Computed values

Crystal  Symmetry  Case  Functional  Result  experimental value
trigonal I2LiRuY2  #164  -  r²SCAN+rVV10  ω_p,mid/ω_p,min 7.2  -
NbRe2  P-3m1  -  DFT-r2SCAN  softest optical mode frequency at q = 0 (negative if unstable) 117.8 cm⁻¹  -
cubic Cs2F6LiTl  #225  -  DFT-r2SCAN  E_f -2.68 eV/atom  -
hcp titanium  -  -2.4% (0001) biaxial strain  DFT-r2SCAN  softest optical mode frequency at q = 0 (negative if unstable) 139.7 cm⁻¹; phonon contribution to the basal-plane electrical resistivity at 300 K 44.28 micro-ohm cm; e-ph resistivity at 300 K (I ∥ c) 40.35 micro-ohm cm; electron-phonon coupling parameter 0.486; mean free path of electrons at 300 K 3.233 nm  unstrained Ti (P63/mmc): resistivity 45.35 μΩ cm (single crystal, in the basal plane, 273 K), resistivity 48 μΩ cm (single crystal, along c, 273 K); unstrained Ti (hcp, P63/mmc): electron–phonon coupling constant 0.38